Computed values

HISS run on ordered Ti0.5Zr0.5Se0.5Te1.5 [P3m1] finished: calculated lowest direct band-gap energy E_dir = 1.326 eV
PBE0 run on CdI2-type HfSe2, shear strain of +4.5% between the [1-100] and [0001] directions finished: calculated lowest direct band-gap energy E_dir = 2.879 eV [measured: unstrained HfSe2 (1T, P-3m1): smallest direct gap = 2.02 eV (reflectivity)]